{"compound": "WPd3", "space_group": "I4/mmm", "method": "GGA-PBEsol", "resistivity at 300 K [μΩ cm]": 17.2}
{"compound": "Ru2ZrIn", "space_group": "P4/mmm", "method": "r²SCAN", "reflectance (450 nm) [%]": 47, "reflectance (550 nm) [%]": 48, "reflectance (633 nm) [%]": 47, "reflectance (650 nm) [%]": 46}
{"compound": "MnPd2Pt9", "space_group": "P4/mmm", "method": "r²SCAN", "site moments (Mn) [μB]": 4.09, "site moments (Pd) [μB]": 0.05}
{"compound": "Ti2Sc4CO3N2", "space_group": "#164", "method": "r²SCAN", "bulk modulus [GPa]": 207}
{"compound": "PbRb6Br8", "space_group": "#148", "method": "r²SCAN+rVV10", "mean electron mass [electron masses]": 2.40}
{"compound": "C13H20O4", "space_group": "C2", "method": "r²SCAN+rVV10", "electron density of states mass [m_e]": 14, "effective density of conduction states at 300 K [per cm³]": 1.3e+21, "distance to the next conduction band [eV]": 0.04, "hole mass [m_e]": 7.2, "hole density of states mass [m_e]": 6.5, "effective density of valence states at 300 K [per cm³]": 4.2e+20}
{"compound": "ordered CaGe0.5Si0.5N2", "space_group": "#82", "system": "conduction electrons", "method": "r²SCAN with spin–orbit coupling", "Seebeck coefficient at 600 K (doping 1e+18 per cm³) [μV/K]": -613, "Seebeck coefficient at 600 K (doping 1e+19 per cm³) [μV/K]": -421, "Seebeck coefficient at 600 K (doping 1e+20 per cm³) [μV/K]": -266, "Seebeck coefficient at 600 K (doping 1e+21 per cm³) [μV/K]": -166}
{"compound": "AlMo2Ti", "space_group": "#40", "method": "EAM (force field)", "lowest optical phonon at the zone centre (negative if imaginary) [cm⁻¹]": 136.3}
{"compound": "GaZnPdSr", "space_group": "#160", "method": "r²SCAN", "reflectance (450 nm) [%]": 54, "reflectance (550 nm) [%]": 59, "reflectance (633 nm) [%]": 68, "reflectance (650 nm) [%]": 69}
{"compound": "C7H9N3O2", "space_group": "#2", "method": "HSE06", "theoretical band gap [eV]": 3.63}
{"compound": "NiBa4O6", "space_group": "#167", "system": "at a temperature of 600 K", "method": "r²SCAN+U", "lattice thermal conductivity within one 100 nm grain (a) [W/(m K)]": 1.3, "lattice thermal conductivity within one 100 nm grain (b) [W/(m K)]": 1.3, "lattice thermal conductivity within one 100 nm grain (c) [W/(m K)]": 1.5}
{"compound": "VCe2O2Se2", "space_group": "#12", "method": "r²SCAN", "net moment [μB per atom]": 0.71}
{"compound": "Ti2PdAl3", "space_group": "R-3m", "method": "GGA-PBEsol", "lowest optical phonon at the zone centre (negative if imaginary) [cm⁻¹]": 106.0}
{"compound": "LiMnVP2O8F2", "space_group": "#1", "method": "r²SCAN+U", "electron mass (at 5° from [11−1]) [m_e]": 0.83, "electron mass (at 25° from [1−10]) [m_e]": 2.4}
{"compound": "C9H8INO2S", "space_group": "#2", "measured": "volume = 12.69 Å³/atom (298 K, diffraction)", "method": "rVV10", "volume [Å³ per atom]": 11.8}
{"compound": "CsNpSnSe3", "space_group": "P21/m", "system": "237Np Mössbauer spectrum", "method": "r²SCAN+rVV10", "isomer shift against NpAl2 (Np) [mm/s]": 23}
{"compound": "ordered CuGaSe0.5S1.5", "space_group": "#5", "method": "r²SCAN", "strongest Raman line [cm-1]": 312, "strongest Raman line percent of area": 30, "strongest Raman line efficiency [×10⁻⁹ per cm per sr]": 3500, "total Raman efficiency [×10⁻⁹ per cm per sr]": 12000, "mean electronic permittivity": 7.86}
{"compound": "Ca2C", "space_group": "#225", "method": "HSE06", "volume [Å³ per atom]": 20.6}
{"compound": "Cu2BaSb3", "space_group": "#139", "method": "r²SCAN+rVV10", "theoretical band gap with spin-orbit coupling [eV]": 0.00}
{"compound": "In6ScCa5", "space_group": "#71", "method": "r²SCAN", "electrons per atom (filled shells, Sc 3d)": 1.8, "band centre from the Fermi level (filled shells, Sc 3d) [eV]": -1.61, "electrons per atom (filled shells, In 5s)": 1.5, "band centre from the Fermi level (filled shells, In 5s) [eV]": -5.42, "electrons per atom (filled shells, In 5p)": 2.7, "band centre from the Fermi level (filled shells, In 5p) [eV]": -1.82}
{"compound": "V2Nb2SrO11", "space_group": "#8", "method": "r²SCAN", "largest electrons' part of the Pockels coefficient [pm/V]": 0.66}
{"compound": "orthorhombic GeSe(100) covered by rhombohedral CuInO2(11-20)", "method": "r²SCAN+rVV10 with HSE06 band edges", "valence offset (film less substrate) [eV]": -0.74, "conduction offset (film less substrate) [eV]": -0.38}
{"compound": "Mn2ZnCs3Cl9", "space_group": "#160", "method": "r²SCAN+U+rVV10", "energy above hull [meV/atom]": 8, "density [g/cm³]": 3.69}
{"compound": "Pt4ScCa2Si3", "space_group": "#115", "method": "r²SCAN", "interband ε2 (3 eV)": 11, "interband ε2 (5 eV)": 7.4}